DFT (r2SCAN) predicts that the Ba-Ca-Mg compound Ba₃Ca₂Mg₃ (space group Immm) has a formation energy of 0.0 eV/atom.
LAK predicts that Sc₃In₂Al₂N₇ (scandium indium aluminum nitride) (space group R3̄m) (remark: doubtful: it includes the strain energy of another functional's geometry) has a formation energy of -1.2 eV/atom.
r2SCAN+rVV10 predicts that Hg2SiSe4 (space group I-4) has a formation energy of -0.4 eV/atom.
DFT (r2SCAN) gives the Ca-Pd-Pt compound CaPd₆Pt₆ (space group Immm) a formation energy of -0.2 eV/atom.
DFT (r2SCAN) gives ordered CsW₃Br₁.₅Cl₅.₅ (space group R3) a formation energy of -1.1 eV/atom.
DFT (r2SCAN) predicts that the Ba-Sr-Ca compound Ba₆Sr₈Ca (space group R3̄) has a formation energy of 0.0 eV/atom.
r2SCAN+rVV10 gives Rb₂NaBAs₂ (space group C2/m) a formation energy of -0.5 eV/atom.
Experimentally, ZrS3 (P21/m) has a formation enthalpy of -619.8 kJ/mol (powder, assessed value from Chemical Thermodynamics of Zirconium). r2SCANh predicts that zirconium trisulphide (space group P2₁/m) has a formation energy of -1.5 eV/atom.
r2SCAN+U+rVV10 predicts that NiPd(NH3)4(C2O4)2·4H2O (space group I222) has a formation energy of -0.9 eV/atom.
r2SCAN+rVV10 gives Tl₃La₂USe₆ (thallium lanthanum uranium selenide) (space group C2/m) a formation energy of -1.5 eV/atom.
DFT (r2SCAN) gives Li4Sn2H (space group Cmmm) a formation energy of -0.4 eV/atom.
r2SCAN+D3(BJ) predicts that a sheet of BiSF (space group P3m1) (1 layer thick) has a formation energy of -1.3 eV/atom.
DFT (r2SCAN) predicts that the Ti-In compound Ti₂In (space group I4/mmm) has a formation energy of -0.2 eV/atom.
PET-OMat-S (machine-learned potential) predicts that CrTiWN₃ (chromium titanium tungsten nitride) (space group P3m1) has a formation energy of -0.8 eV/atom.
DFT (r2SCAN) gives MgPd5Te (space group P4/mmm) a formation energy of -0.5 eV/atom.
DFT (r2SCAN) gives spinel zinc indate (space group Fd3̄m) a formation energy of -1.8 eV/atom.
DFT (r2SCAN) gives the Nb-Ir-Zn compound Nb₄Ir₅Zn (space group P4/mmm) a formation energy of -0.5 eV/atom.
r2SCAN+rVV10 predicts that YInO3 (space group Pnma) has a formation energy of -2.9 eV/atom.
DFT (r2SCAN) gives ScZr₃N₅ (scandium zirconium nitride) (space group Pnma) a formation energy of -1.8 eV/atom.
DFT (r2SCAN) gives Ti2Te (space group Pnma) a formation energy of -0.5 eV/atom.
PET-OMat-S (machine-learned potential) gives the Fe-Co-Ni compound Fe₅CoNi (space group R3m) a formation energy of 0.1 eV/atom.
r2SCAN+rVV10 predicts that Y₄GaS₃ (yttrium gallium sulfide) (space group I4/mmm) has a formation energy of -2.0 eV/atom.
r2SCAN+U+rVV10 gives RbAg₂MnCl₆ (rubidium silver manganese chloride) (space group P1̄) a formation energy of -1.2 eV/atom.
hybrid DFT (HSE06) predicts that Y3BiO7 (space group Cmcm) has a formation energy of -2.8 eV/atom.
DFT (r2SCAN) gives the Sc-Ru-Al compound Sc₄RuAl₃ (space group P4/mmm) a formation energy of -0.6 eV/atom.
MACE-MPA-0+D3(BJ) (machine-learned potential) gives K2LiAgTiS4 (space group P1) a formation energy of -1.2 eV/atom.
DFT (r2SCAN) gives NaGaP₂S₆ (space group Fdd2) a formation energy of -0.6 eV/atom.
r2SCAN+rVV10 gives Ba₄SeSI₂ (space group P2/m) a formation energy of -2.0 eV/atom.
As measured, V2AlC (P63/mmc) has a formation enthalpy of -188.3 kJ/mol, or -0.4879 eV/atom (298 K, from measured equilibrium temperature). PET-OMAD-S (machine-learned potential) predicts that V2AlC MAX phase (space group P63/mmc) has a formation energy of -0.6 eV/atom.
DFT (PBEsol) gives ordered CdS₀.₂₅Se₀.₅Te₀.₂₅ (space group R3m) a formation energy of -0.4 eV/atom.
DFT (PBEsol) predicts that ordered Cd₀.₅Zn₀.₅Te (space group Pna2₁) has a formation energy of -0.4 eV/atom.
DFT (r2SCAN) gives ScTiN₂ (scandium titanium nitride) (space group P4/mmm) a formation energy of -2.0 eV/atom.